Computed values

[r2SCAN] Ce2SbO2 (space group I4/mmm): average volume per atom = 20.8 Å3/atom; vs experimental value: volume = 22.05 Å³/atom (diffraction)
[HSEsol] LiPa3O8 (space group Pm-3m, #221): average volume per atom = 12.1 Å3/atom